DFT results

* Hf2TiN2 (space group Immm, #71): r²SCAN density 11.07 g/cm³, energy above competing phases 120 meV/atom, cohesive energy 6.92 eV/atom, states at Fermi level 0.51 per eV per atom
* IF3 (space group Pnma, #62): r2SCAN+rVV10 distance to the next valence band 0.00 eV
* Sc40O60 glass, Cl atom occupying an O site (Cl_O): HSE06 (remark: this method failed its lab check; a learned potential made the glass; the carrier often lies away from the defect) standard deviation over sites of the transition level above valence band (+1/0) 0.12 eV, standard deviation over sites of the transition level above valence band (0/-1) 0.27 eV, standard deviation over sites of the transition level above valence band (+1/-1) 0.12 eV
* La2Fe2O5S2 (space group C2/m, #12): r²SCAN calculated least direct gap 2.06 eV
* SrP7 (space group P21/c, #14): r2SCAN shifted to the HSE06 gap calculated onset above band gap 0.35 eV, onset of direct absorption at 10 per μm 2.47 eV, direct absorption at 589 nm 2.1 per μm, efficiency of an ideal solar cell 0.5 μm thick by direct absorption 17.8 %
* Li5NiMn2O8 (space group C2/m, #12): r2SCAN+U shifted to the HSE06 gap onset of direct absorption at 1 per μm 3.03 eV, calculated onset above band gap 0.33 eV, onset of direct absorption at 10 per μm 3.21 eV, direct absorption at 589 nm 0.00 per μm, efficiency of an ideal solar cell 0.5 μm thick by direct absorption 3.6 %
* Mg4FeRh5 (space group P4/mmm, #123): r²SCAN net moment 0.46 μB/atom
* ScFe6Ga6 (space group Immm, #71): r²SCAN volume 13.8 Å³/atom; vs observed: volume 13.99 Å³/atom (diffraction)
* K3Tl2GaBr6 (space group C2/m): r2SCAN+rVV10 electron density of states mass 0.48 m_e, effective density of conduction states at 300 K 8.3e+18 per cm³, distance to the next conduction band 0.39 eV, hole mass 6.1 m_e, hole density of states mass 9.3 m_e, effective density of valence states at 300 K 7.1e+20 per cm³
* ZnNiGaO4 (space group C2/c, #15): HSE06 calculated band gap 1.91 eV
* TlZnAsSe3 (space group P21/m, #11): r2SCAN+rVV10 electrons per atom (filled shells, Tl 6s) 1.9, band centre from the valence band top (filled shells, Tl 6s) -4.49 eV, electrons per atom (filled shells, Tl 6p) 1.0, electrons per atom (filled shells, Zn 3d) 10, band centre from the valence band top (filled shells, Zn 3d) -6.59 eV, electrons per atom (filled shells, As 4s) 1.9
* rock-salt PbTe: revPBE+D3 isotropic shear modulus 27.4 GPa, isotropic Young's modulus 67.9 GPa, isotropic Poisson's ratio 0.241, elastic constant C11 132 GPa, elastic constant C12 -0.3 GPa, elastic constant C13 -0.3 GPa; vs observed: shear modulus 23.1 GPa, Young's modulus 54.1 GPa (300 K, from measured sound speeds, ultrasonic pulse-echo), Poisson's ratio 0.26, C11 105.3 GPa (rock salt, 300 K), C12 7.7 GPa (single crystal, 298 K, adiabatic)
* PdCu3 (space group P63/mmc, #194): r2SCAN+rVV10 density of states within about 0.2 eV of the Fermi level 0.316 states/eV per atom, energy relative to the I4/mmm structure -0.97 meV/atom
* V12Pt3Ga (space group Pmmm, #47): r²SCAN states at the Fermi level per eV per atom of its element (V 3d) 1.06, states at the Fermi level per eV per atom of its element (Pt 5d) 0.31, states at the Fermi level per eV per atom of its element (Ga 4s) 0.016, states at the Fermi level per eV per atom of its element (Ga 4p) 0.14
* Zr2NiSi (space group P21/m): r²SCAN mean Bader charge (Zr) 1.47 e, mean Bader charge (Ni) -1.52 e, mean Bader charge (Si) -1.42 e
* Pd (space group Fm-3m), +1.6% uniaxial strain along [111]: optB88-vdW volume 15.3 Å³/atom; vs observed: unstrained Pd (Fm-3m): volume 14.71 Å³/atom (diffraction)
* Kr (space group P63/mmc, #194), P = 8 GPa: r2SCAN+rVV10 mean electron mass 0.34 m_e; vs observed: Kr (solid, Fm-3m) at ambient pressure: electron mass 0.5 m_e (from Wannier series of methyl iodide impurity, impurity absorption spectra)
* MgTi2O5(110) (Cmcm)/AlN(11-20) (P63mc) junction: r2SCAN+rVV10 work of separation 2.16 J/m², shortest distance across 1.81 Å, interface dipole -0.68 eV
* monoclinic HfO2, Mg–Li defect pair (Mg_Hf–Li_i): PBE0 (remark: the host may rearrange around Mg_Hf–Li_i(+1)) binding energy (positive if they attract) (Mg_Hf(0) + Li_i(+1) → Mg_Hf–Li_i(+1)) 0.58 eV
* RbSrI3 (space group Cmcm, #63): diffusion Monte Carlo on cohesion (with LDA's fixed nodes, against r2SCAN) correction by diffusion Monte Carlo to the cohesive energy 0.11 eV per atom
* Ca2LaScSe4 (space group P2/m): r2SCAN+rVV10 mean Bader charge (Ca) 1.43 e, mean Bader charge (La) 1.60 e, mean Bader charge (Sc) 1.63 e, mean Bader charge (Se) -1.52 e
* Th2O(PO4)2 (space group Cmce, #64), Cl atom occupying an O lattice site (Cl_O), at (0, 0, 0) on Wyckoff site 4a, growth optimized to form this defect: r2SCAN with HSE06 band edges formation energy with Fermi level in mid gap 0.48 eV
* Pd14CuSb (space group Amm2, #38): r²SCAN resistivity times mean free path along worst axis 19.9 ×10⁻¹⁶ Ω m², spin polarisation of current 4 %
* FeV5Te12 (space group P21/m, #11): r2SCAN+rVV10 states at Fermi level with spin-orbit coupling 0.39 per eV per atom
* Y3AuC (space group Pnma, #62): r²SCAN mean Bader basin volume (Y) 17.9 Å³, mean Bader basin volume (Au) 39.2 Å³, mean Bader basin volume (C) 20.9 Å³
* Hf2S3Te (space group C2/m, #12), uniaxial ε_[010] = +2%, ε_⊥ = 0: r2SCAN+D3(BJ) mean distance to the nearest neighbour 2.587 Å, shortest distance from Hf to its first shell of neighbours 2.522 Å, longest distance from Hf to its first shell of neighbours 2.566 Å
* GaN with an amorphous Hf2Tm2O7 overlayer: r2SCAN with hybrid band edges (remark: a learned potential made the glass; 4f levels left out) hole barrier 1.29 eV
* Sr2Mn3Bi2O2 (space group I4/mmm, #139): HSE06 calculated band gap 0.22 eV
* GaAl6P2As5 (space group R3m, #160), neutral vacancy on the As sublattice (V_As) (site 3 of 5), 42-atom cell, chemical potentials of the pure elements: r²SCAN defect formation energy 4.44 eV
* amorphous SrTiO3, Ga on Ti's site, mean over sites, Fermi level at the valence band's top, against α-Ga and ω-Ti: r²SCAN (remark: the same calculation in HSE06 failed its lab check; a learned potential made the glass) formation energy (charge 0) 5.96 eV, formation energy (charge -1) 6.50 eV, formation energy (charge -2) 10.07 eV, formation energy (charge -3) 13.88 eV
* NbTeSe4 (space group C2/c, #15): r2SCAN+rVV10 states at the Fermi level per eV per atom of its element (Nb 4d) 0.21, states at the Fermi level per eV per atom of its element (Te 5s) 0.011, states at the Fermi level per eV per atom of its element (Te 5p) 0.73, states at the Fermi level per eV per atom of its element (Se 4p) 0.32
* monoclinic LaPO4: BLYP lattice constant a 6.628 Å, lattice constant b 7.227 Å, lattice constant c 8.418 Å, cell angle β 125.80 degrees; vs observed: a = 6.839, b = 7.075, c = 6.508 Å (monazite, P21/n setting, powder XRD, on the paper's own axes)